Computed values

With DFT-HSE06, we obtain for YPuBr5 (P21/m) a calculated Eg^dir of 0.60 eV.
With DFT-HSE06, we obtain for AgNpSe2 (No. 14) a calculated Eg^dir of 1.43 eV and a calculated fundamental gap including spin–orbit effects of 1.25 eV.
With r2SCAN+U, we obtain for NiSb2O4 (No. 135) a calculated Eg^dir of 2.44 eV and a calculated fundamental gap including spin–orbit effects of 2.42 eV.
With DFT-HSE06, we obtain for Sr2Sb2O7 (strontium pyroantimonate) (No. 227) a calculated Eg^dir of 0.10 eV, a density of 5.98 g/cm^3 and a ΔE vs. competing phases of 88 meV/atom.
With DFT-HSE06, we obtain for BaGe7P12 (No. 148) a calculated Eg^dir of 1.74 eV.
With G0W0 from HSE06, we obtain for K2ReH9 (potassium enneahydridorhenate) (No. 189) (at the r²SCAN equilibrium geometry) a calculated Eg^dir of 8.26 eV.
Calculations on NaScSnO4 (No. 26) with DFT-HSE06 yield a calculated Eg^dir of 4.67 eV and a calculated fundamental gap including spin–orbit effects of 4.56 eV.
With DFT-HSE06, we obtain for Na3HoSc2Se6 (No. 12) (remark: 4f levels left out) a calculated Eg^dir of 2.97 eV.
With DFT-HSE06, we obtain for C9H7FN2O (P212121) a calculated Eg^dir of 4.41 eV and a calculated fundamental gap including spin–orbit effects of 4.15 eV.
In the lab, AgI (P63mc) shows a band gap of 2.8 eV. With r2SCANh, we obtain for wurtzite silver monoiodide (geometry optimized at the r²SCAN+rVV10 level) a calculated Eg^dir of 2.51 eV.
As measured, AgGaP2Se6 (α, orthorhombic, Pbca) has a band gap of 2.6 eV. As measured, AgGaP2Se6 (β, trigonal) has a band gap of 1.91 eV. With DFT-HSE06, we obtain for AgGaP2Se6 (No. 163) a calculated Eg^dir of 1.42 eV and a calculated fundamental gap including spin–orbit effects of 1.36 eV.
With DFT-HSE06, we obtain for Ca6TcO8 (No. 225) a calculated Eg^dir of 3.63 eV.
Calculations on BiGaSe3 (No. 40) with GW (G0W0 from r2SCAN) yield a calculated Eg^dir of 2.25 eV, a Z(VBM) of 0.76, a quasiparticle weight at the conduction band minimum of 0.78, a calculated fundamental gap including spin–orbit effects of 1.84 eV and a calculated direct gap Eg,dir with spin-orbit coupling included of 1.92 eV.
With DFT-HSE06, we obtain for ordered Ba0.5Ca0.5Te (No. 59) a calculated Eg^dir of 2.21 eV, a calculated fundamental gap including spin–orbit effects of 1.92 eV and a calculated direct gap Eg,dir with spin-orbit coupling included of 1.92 eV.
When IrI3 (C2/m) is measured, the band gap is 1.49 eV (powder, 295 K, diffuse reflectance). With DFT-HSE06, we obtain for IrI3 (iridium triiodide) (No. 148) a calculated Eg^dir of 2.44 eV, a calculated fundamental gap including spin–orbit effects of 2.19 eV and a calculated direct gap Eg,dir with spin-orbit coupling included of 2.26 eV.
Calculations on CoGaAl2O6 (No. 146) with DFT-HSE06 yield a calculated Eg^dir of 4.67 eV and a calculated fundamental gap including spin–orbit effects of 4.65 eV.
Calculations on C15H12CdN4O4 (P-1) with DFT-HSE06 yield a calculated Eg^dir of 4.27 eV and a calculated fundamental gap including spin–orbit effects of 4.24 eV.
Calculations on CuHAsO4·H2O (No. 2) with DFT-HSE06 yield a calculated Eg^dir of 3.88 eV.
With r2SCAN+rVV10, we obtain for Rb2GeTe3 (C2/m) a calculated Eg^dir of 0.78 eV and a calculated fundamental gap including spin–orbit effects of 0.56 eV.
With DFT-HSE06, we obtain for Cs3AlCH2Te2 (No. 61) a calculated Eg^dir of 3.06 eV.
With r2SCANh, we obtain for AgBe2AlS4 (No. 7) a calculated Eg^dir of 4.21 eV, a calculated fundamental gap including spin–orbit effects of 4.15 eV, a density of 3.33 g/cm^3 and a ΔE vs. competing phases of 51 meV/atom.
Calculations on Pb(VO)2(PO4)2 (No. 14) with r2SCAN+U yield a calculated Eg^dir of 2.15 eV and a calculated fundamental gap including spin–orbit effects of 2.08 eV.
Calculations on Sr4CaFe2O6S2 (No. 115) with DFT-r2SCAN yield a calculated Eg^dir of 2.04 eV.
Calculations on HgAsS2Br (No. 11) with DFT-HSE06 yield a calculated Eg^dir of 1.64 eV, a calculated fundamental gap including spin–orbit effects of 1.60 eV and a calculated direct gap Eg,dir with spin-orbit coupling included of 1.64 eV.